First-principles data

Mn2Fe (Cmcm) was studied in r²SCAN, where its energy above hull equals 39 meV/atom, its cohesive energy equals 3.67 eV/atom, its states at Fermi level equals 0.47 per eV per atom, its unenhanced Sommerfeld coefficient equals 3.30 mJ/(mol K²) and its density equals 7.08 g/cm³.

Within r²SCAN, Ca2PdCu4As3 (P-4m2) is found to have an energy above hull of 63 meV/atom, a cohesive energy of 3.83 eV/atom, a states at Fermi level of 0.23 per eV per atom, an unenhanced Sommerfeld coefficient of 5.4 mJ/(mol K²) and a density of 6.42 g/cm³.

Within r²SCAN, Zr4NiPd (P4/mcc) is found to have an energy above hull of 5 meV/atom, a cohesive energy of 5.64 eV/atom, a states at Fermi level of 1.00 per eV per atom, an unenhanced Sommerfeld coefficient of 14.22 mJ/(mol K²) and a density of 7.62 g/cm³.

Within PBEsol+DMFT at 600 K with a fixed double counting, Ni15S32 (R-3) (double counting: fixed, kelvin: 600) is found to have a magnetic ions' share of the states at the poorer edge of the gap by DMFT, taken as 0 if there is no gap or a wide band sets it of 0.00 % and an electronic heat capacity coefficient by DMFT of 146 mJ/(mol K²).

Within r2SCAN+DMFT at 600 K with a fixed double counting, HfNiAl (P-62m) is found to have a magnetic ions' share of the states at the poorer edge of the gap by DMFT, taken as 0 if there is no gap or a wide band sets it of 0.00 % and an electronic heat capacity coefficient by DMFT of 2.58 mJ/(mol K²).

Within PBEsol+DMFT, the (10-11) Ta7Fe6 surface (R-3m) (slab thickness = 4.2 Å) is found to have an electronic heat capacity coefficient γ of 107.82 mJ/(mol K²).

AlCo3Ge2 (P6/mmm) was studied in PBEsol+DMFT, where its electronic heat capacity coefficient γ equals 15.060 mJ/(mol K²).

BaLaON (Pca21) was studied in r²SCAN, where its vibrational entropy (50 K) equals 17.2 J/(mol K), its vibrational entropy (100 K) equals 46.0 J/(mol K), its vibrational entropy (200 K) equals 93.2 J/(mol K), its vibrational entropy (298 K) equals 127.6 J/(mol K), its vibrational entropy (600 K) equals 193.2 J/(mol K) and its vibrational entropy (1000 K) equals 243.2 J/(mol K).

Nb2MoFe (P4/mmm) was studied in r²SCAN, where its energy above hull equals 64 meV/atom, its cohesive energy equals 5.81 eV/atom, its states at Fermi level equals 0.75 per eV per atom, its unenhanced Sommerfeld coefficient equals 7.08 mJ/(mol K²) and its density equals 8.87 g/cm³.

Zr2ZnAl3 (R-3m) was studied in r²SCAN, where its energy above hull equals 0.0 meV/atom, its cohesive energy equals 4.52 eV/atom, its states at Fermi level equals 0.42 per eV per atom, its unenhanced Sommerfeld coefficient equals 6.00 mJ/(mol K²) and its density equals 5.27 g/cm³.

La5Au2N2 (Ima2) was studied in r2SCAN+rVV10, where its energy above hull equals 62 meV/atom, its cohesive energy equals 5.33 eV/atom, its states at Fermi level equals 0.67 per eV per atom, its unenhanced Sommerfeld coefficient equals 14.13 mJ/(mol K²), its density equals 7.76 g/cm³ and its formation energy with spin-orbit coupling equals -1.081 eV/atom.

Within r²SCAN, Ba2Pd4InSn3 (P-4m2) is found to have an energy above hull of 1 meV/atom, a cohesive energy of 4.01 eV/atom, a states at Fermi level of 0.66 per eV per atom, an unenhanced Sommerfeld coefficient of 15.5 mJ/(mol K²), a density of 7.93 g/cm³ and a formation energy with spin-orbit coupling of -0.736 eV/atom.

InZrS2 (P3m1) was studied in r2SCAN+rVV10, where its energy above hull equals 49 meV/atom, its cohesive energy equals 5.00 eV/atom, its states at Fermi level equals 0.47 per eV per atom, its unenhanced Sommerfeld coefficient equals 4.40 mJ/(mol K²) and its density equals 4.71 g/cm³.

Hf2MoSiC4 (P3m1) was studied in PBEsol+DMFT, where its electronic heat capacity coefficient γ equals 5.240 mJ/(mol K²).

Y2Co17C (C2/m) was studied in r²SCAN, where its energy above hull equals 54 meV/atom, its cohesive energy equals 4.85 eV/atom, its states at Fermi level equals 0.78 per eV per atom, its unenhanced Sommerfeld coefficient equals 36.6 mJ/(mol K²) and its density equals 8.09 g/cm³.

Within r²SCAN, Sr4YZn5 (P4/mmm) is found to have an energy above hull of 66 meV/atom, a cohesive energy of 2.07 eV/atom, a states at Fermi level of 0.70 per eV per atom, an unenhanced Sommerfeld coefficient of 16.5 mJ/(mol K²) and a density of 4.60 g/cm³.

CaNb2O6 (C2/m) was studied in PET-OMAD-S (machine-learned potential), where its lowest optical phonon at the zone centre (negative if imaginary) equals 137.8 cm⁻¹, its mean linear thermal expansion coefficient at 300 K equals 7.516 10⁻⁶/K, its mean Grüneisen parameter at 300 K equals 0.907, its heat capacity at constant pressure at 300 K equals 173.34 J/(mol K) and its entropy at 298.15 K equals 180.45 J/(mol K). As measured, CaNb2O6 (Pbcn) has a heat capacity of 171.8 J/(mol K) (298.15 K) and a standard entropy of 167.3 J/(mol K) (298.15 K, relaxation calorimetry).

RbNiSnS3 (P21/m) was studied in r2SCAN+rVV10, where its energy above hull equals 66 meV/atom, its cohesive energy equals 3.82 eV/atom, its states at Fermi level equals 0.14 per eV per atom, its unenhanced Sommerfeld coefficient equals 1.92 mJ/(mol K²), its density equals 4.11 g/cm³ and its formation energy with spin-orbit coupling equals -0.749 eV/atom.

NiRh2Cu6 (P-1) was studied in r²SCAN, where its energy above hull equals 36 meV/atom, its cohesive energy equals 4.29 eV/atom, its states at Fermi level equals 0.57 per eV per atom, its unenhanced Sommerfeld coefficient equals 12.06 mJ/(mol K²) and its density equals 9.97 g/cm³.

Hf4V3Fe3W2 (R-3m) was studied in PBEsol+DMFT, where its electronic heat capacity coefficient γ equals 79.15 mJ/(mol K²).

Within PBEsol+DMFT, CrAl12 (Im-3) is found to have an electronic heat capacity coefficient γ of 9.78 mJ/(mol K²).

Within r²SCAN, Y3Mg3CuAuZn (P-6) is found to have an energy above hull of 2 meV/atom, a cohesive energy of 3.35 eV/atom, a states at Fermi level of 0.82 per eV per atom, an unenhanced Sommerfeld coefficient of 17.28 mJ/(mol K²), a density of 5.52 g/cm³ and a formation energy with spin-orbit coupling of -0.438 eV/atom.

Sr2InHfO6 (P21/c) was studied in r²SCAN, where its energy above hull equals 106 meV/atom, its cohesive energy equals 5.76 eV/atom, its states at Fermi level equals 0.65 per eV per atom, its unenhanced Sommerfeld coefficient equals 15.2 mJ/(mol K²), its density equals 6.74 g/cm³ and its formation energy with spin-orbit coupling equals -2.819 eV/atom.

Within PBEsol+DMFT, RhPb2 (I4/mcm) is found to have an electronic heat capacity coefficient γ of 4.104 mJ/(mol K²).